Calculated properties

When tetragonal SrAu₅Al (space group No. 119) is calculated with r2SCAN meta-GGA, the volume is 20 Å³ per atom.

When orthorhombic RhPtP (space group No. 54) is calculated with r2SCAN meta-GGA, the volume is 15 Å³ per atom.

We ran HSE06 hybrid DFT on monoclinic Cu₄Rh₄(TeO₄)(SO₄)₇ (space group No. 8) and found that its volume is 14 Å³ per atom.

When tetragonal ScPdGaAl₄ (space group No. 123) is calculated with r2SCAN meta-GGA, the volume is 17 Å³ per atom.

When triclinic Se₈S (space group No. 1) is calculated with r2SCAN meta-GGA, the volume is 29 Å³ per atom.

When orthorhombic ordered HgS₀.₂₅Se₀.₂₅Te₀.₅ (space group No. 38) is calculated with r2SCAN+SOC, the volume is 31 Å³ per atom.

We ran r2SCAN meta-GGA on tetragonal LiZn₂AlO₄ (space group No. 121) and found that its volume is 11 Å³ per atom.

We ran r2SCAN+rVV10 on chalcopyrite BeSiAs₂ and found that its volume is 19 Å³ per atom.

When trigonal Mn₂NiSb₆ (space group No. 162) is calculated with r2SCAN meta-GGA, the volume is 23 Å³ per atom.

We ran GGA-PBEsol on tetragonal ordered Ga₀.₅Al₀.₅Sb (space group No. 122) and found that its volume is 29 Å³ per atom.

We ran r2SCAN meta-GGA on monoclinic K₂BaCd₂O₄ (space group No. 12) and found that its volume is 20 Å³ per atom.

When hexagonal Zr₄GaC₂ (space group No. 194) is calculated with r2SCAN meta-GGA, the volume is 17 Å³ per atom.

When RbCd4P3 (space group P4/mmm) is calculated with r2SCAN+rVV10, the volume is 25 Å³ per atom.

We ran r2SCAN meta-GGA on Mn4GeP (space group Pnma) and found that its volume is 14 Å³ per atom.

We ran GGA-PBEsol on YPt2Ga3 (space group P6/mmm) and found that its volume is 17 Å³ per atom.

We ran PET-OMAD-S (machine-learned potential) on monoclinic Ba₂Y₂O₅ (space group No. 12) and found that its volume is 17 Å³ per atom.

We ran GGA-PBEsol on WV4Al (space group F-43m) and found that its volume is 14 Å³ per atom.

When tetragonal CuAuZnSnSe₄ (space group No. 82) is calculated with r2SCAN meta-GGA, the volume is 24 Å³ per atom.

When monoclinic SrCaAgMg (space group No. 11) is calculated with PET-MAD-S 1.6 (machine-learned potential), the volume is 32 Å³ per atom.

When orthorhombic CS₂ (space group No. 64) (at p = 4 GPa) is calculated with r2SCAN+D4, the volume is 20 Å³ per atom.

We ran r2SCAN meta-GGA on Mn3Ga (space group Fm-3m) and found that its volume is 15 Å³ per atom.

Measurements on MnO (P63mc) find a volume of 13.26 Å³/atom (diffraction). We ran r2SCAN meta-GGA on wurtzite MnO (space group P63mc) and found that its volume is 13 Å³ per atom.

We ran r2SCAN+rVV10 on monoclinic Na₂ZrSnSe₄ (space group No. 10) and found that its volume is 24 Å³ per atom.

We ran r2SCAN meta-GGA on rhombohedral KY₂Th₆Al₁₄Te₂ (space group No. 166) and found that its volume is 25 Å³ per atom.

We ran r2SCAN meta-GGA on triclinic CoSnSi₂ (space group No. 2) and found that its volume is 17 Å³ per atom.

As measured, Rb2AgI3 (Pnma) has a volume of 41.90 Å³/atom (diffraction). We ran r2SCAN+rVV10 on orthorhombic Rb₂AgI₃ (space group No. 62) and found that its volume is 41 Å³ per atom.

In experiments on PdCu3 (Pm-3m), the volume is 12.56 Å³/atom (diffraction). When L12 PdCu3 (space group Pm-3m) is calculated with HSE06 hybrid DFT, the volume is 13 Å³ per atom.

We ran r2SCAN meta-GGA on monoclinic TiP₂O₇ (space group No. 14) and found that its volume is 13 Å³ per atom.

When CdZrGeO5 (space group C2/c) is calculated with GGA-PBEsol, the volume is 14 Å³ per atom.

Experimentally, unstrained Ag2O3 (Fdd2) has a volume of 12.36 Å³/atom (diffraction). We ran r2SCAN+D4+SOC on orthorhombic Ag₂O₃ (space group No. 43) (+3% uniaxial deformation along [001]) and found that its volume is 12 Å³ per atom.

When CuAgTe4O10 (space group P-1) is calculated with HSE06+D3(BJ), the volume is 14 Å³ per atom.

We ran GGA-PBEsol on Co4PtNi8 (space group C2/m) and found that its volume is 11 Å³ per atom.